{"compound": "SiO2", "space_group": "P6322", "system": "+2.25% shear strain between [11-20] and [1-100]", "method": "G0W0+BSE", "binding energy of the lowest zero-momentum exciton [eV]": 1.479, "index of refraction at 589 nm (excitons included)": 1.488, "experiment": "unstrained SiO2 (quartz, P3121): refractive index = 1.55 (average index); unstrained SiO2 (α-quartz, P3121): exciton binding energy = 0.6 eV (single crystal, approximate, absorption edge minus first exciton peak)"}
{"compound": "monoclinic CI3F3Si", "space_group": "#12", "method": "HSE06+BSE", "binding energy of the lowest zero-momentum exciton [eV]": 1.429}
{"compound": "La2VAsO8", "space_group": "I-4m2", "method": "HSE06+BSE", "remark": "doubtful", "binding energy of the lowest zero-momentum exciton [eV]": 1.636, "energy of the first bright exciton [eV]": 3.884, "index of refraction at 589 nm (excitons included)": 2.002}
{"compound": "monoclinic ordered Sr0.5Ca0.5O2", "space_group": "#12", "method": "G0W0+BSE", "binding energy of the lowest zero-momentum exciton [eV]": 2.062, "index of refraction at 589 nm (excitons included)": 1.745}
{"compound": "rhombohedral AlBiF6", "space_group": "#148", "system": "at 12 GPa", "method": "HSE06+BSE", "binding energy of the lowest zero-momentum exciton [eV]": 1.067, "energy of the first bright exciton [eV]": 5.858, "index of refraction at 589 nm (excitons included)": 1.755}
{"compound": "trigonal LuBaO6Br", "space_group": "#149", "system": "at 9 GPa", "method": "HSE06+BSE", "remark": "doubtful", "binding energy of the lowest zero-momentum exciton [eV]": 1.094}
{"compound": "rhombohedral InFeF6", "space_group": "#148", "method": "G0W0+BSE", "remark": "not the ground state", "binding energy of the lowest zero-momentum exciton [eV]": 3.069, "energy of the first bright exciton [eV]": 6.994, "index of refraction at 589 nm (excitons included)": 1.460}
{"compound": "orthorhombic zirconium molybdate", "space_group": "#31", "system": "+2% [010] uniaxial strain", "method": "HSE06+BSE", "binding energy of the lowest zero-momentum exciton [eV]": 1.365, "energy of the first bright exciton [eV]": 3.676, "index of refraction at 589 nm (excitons included)": 2.053}
{"compound": "delafossite CuYO2", "space_group": "#166", "method": "HSE06+BSE", "binding energy of the lowest zero-momentum exciton [eV]": 0.950, "energy of the first bright exciton [eV]": 3.463, "photon energy at which the absorption coefficient reaches 10 μm⁻¹ [eV]": 3.255, "reflectance (589 nm) [%]": 16.31, "refractive index at a wavelength of 589 nm": 2.355}
{"compound": "BiPO4", "space_group": "I41/amd", "method": "HSE06+BSE", "binding energy of the lowest zero-momentum exciton [eV]": 0.641, "energy of the first bright exciton [eV]": 5.452, "photon energy at which the absorption coefficient reaches 10 μm⁻¹ [eV]": 5.223, "reflectance (589 nm) [%]": 12.99, "refractive index at a wavelength of 589 nm": 2.127}
{"compound": "tetragonal cadmium cyanamide", "space_group": "#119", "method": "HSE06+BSE", "binding energy of the lowest zero-momentum exciton [eV]": 0.958, "energy of the first bright exciton [eV]": 3.343, "index of refraction at 589 nm (excitons included)": 1.957}
{"compound": "TiSiO4", "space_group": "I-4", "system": "+1.5% biaxial strain in the (001) plane", "method": "G0W0+BSE", "binding energy of the lowest zero-momentum exciton [eV]": 2.291, "energy of the first bright exciton [eV]": 5.896, "index of refraction at 589 nm (excitons included)": 1.601}
{"compound": "trigonal BiCaAsO6", "space_group": "#149", "method": "G0W0+BSE", "binding energy of the lowest zero-momentum exciton [eV]": 0.739, "energy of the first bright exciton [eV]": 3.038, "index of refraction at 589 nm (excitons included)": 2.114}
{"compound": "orthorhombic lead carbonate", "space_group": "#59", "system": "keeping the BaCO3 lattice", "method": "HSE06+BSE", "binding energy of the lowest zero-momentum exciton [eV]": 0.732, "energy of the first bright exciton [eV]": 4.319, "index of refraction at 589 nm (excitons included)": 2.207, "experiment": "unstrained PbCO3 (cerussite, Pnma): refractive index = 2.08 (at 589 nm)"}
{"compound": "orthorhombic H5NF2", "space_group": "#44", "method": "HSE06+BSE", "binding energy of the lowest zero-momentum exciton [eV]": 2.121, "energy of the first bright exciton [eV]": 7.067, "index of refraction at 589 nm (excitons included)": 1.416, "experiment": "H5NF2 (solid, Pmna): refractive index = 1.39 (at 589 nm)"}
{"compound": "CaH2Se2", "space_group": "P-3m1", "method": "HSE06+BSE", "binding energy of the lowest zero-momentum exciton [eV]": 0.704, "index of refraction at 589 nm (excitons included)": 2.190}
{"compound": "rhombohedral NaH3N3C3O3Cl", "space_group": "#160", "system": "ε_biax = -0.75% in the (0001) plane", "method": "G0W0+BSE", "binding energy of the lowest zero-momentum exciton [eV]": 3.608, "energy of the first bright exciton [eV]": 7.398, "index of refraction at 589 nm (excitons included)": 1.555}
{"compound": "N", "space_group": "P63/mmc", "method": "G0W0+BSE", "binding energy of the lowest zero-momentum exciton [eV]": 6.220, "energy of the first bright exciton [eV]": 12.18, "index of refraction at 589 nm (excitons included)": 1.290, "experiment": "N2 (solid): refractive index = 1.22 (at 488 nm, 60 K)"}
{"compound": "orthorhombic Ge2CN4", "space_group": "#41", "method": "HSE06+BSE", "binding energy of the lowest zero-momentum exciton [eV]": 0.991, "energy of the first bright exciton [eV]": 4.678, "index of refraction at 589 nm (excitons included)": 1.982}
{"compound": "monoclinic sulfur(IV) oxide", "space_group": "#4", "method": "G0W0+BSE", "binding energy of the lowest zero-momentum exciton [eV]": 3.280, "energy of the first bright exciton [eV]": 3.964, "index of refraction at 589 nm (excitons included)": 1.567, "experiment": "SO2 (Aea2): refractive index = 1.48 (film, at 670 nm, 85 K, two-angle laser interferometry)"}
{"compound": "orthorhombic Ag2CsF3", "space_group": "#71", "method": "G0W0+BSE", "binding energy of the lowest zero-momentum exciton [eV]": 0.947, "energy of the first bright exciton [eV]": 2.890, "index of refraction at 589 nm (excitons included)": 1.788}
{"compound": "orthorhombic Br3F", "space_group": "#36", "system": "at 4 GPa", "method": "HSE06+BSE", "binding energy of the lowest zero-momentum exciton [eV]": 0.955}
{"compound": "NaRbSeO4", "space_group": "I-4", "method": "HSE06+BSE", "binding energy of the lowest zero-momentum exciton [eV]": 2.902, "energy of the first bright exciton [eV]": 4.479, "index of refraction at 589 nm (excitons included)": 1.540}
{"compound": "monoclinic C14H24Ge2", "space_group": "#12", "method": "HSE06+BSE", "binding energy of the lowest zero-momentum exciton [eV]": 2.447, "index of refraction at 589 nm (excitons included)": 1.745}